First-principles data

Ga<sub>2</sub>S<sub>3</sub> in Cm was studied in r2SCAN+rVV10, where its slope of E<sub>g</sub> versus pressure equals 102 meV/GPa, its calculated volume deformation potential of the band gap a<sub>V</sub> equals -2.66 eV, its calculated dE_g^dir/d ln V equals -2.73 eV and its bulk modulus (K) equals 26.0 GPa. In experiments on Ga2S3 (Cc), the bulk modulus is 49 GPa (powder, high-pressure X-ray diffraction data of Lai et al.).

NbRu<sub>2</sub>Li in Fm-3m was studied in PET-OMat-S (machine-learned potential), where its bulk elastic modulus equals 181 GPa.

Within r2SCAN+U, GaUBr5 in C2/c is found to have a formation energy relative to the convex hull of 148 meV per atom and a volumetric mass density of 4.34 g/cm^3.

Within r²SCAN, CaAg<sub>2</sub>Ge<sub>2</sub> in I4/mmm (remark: without LO-TO splitting) is found to have an ω<sub>max</sub>(Γ) of 260 cm^-1.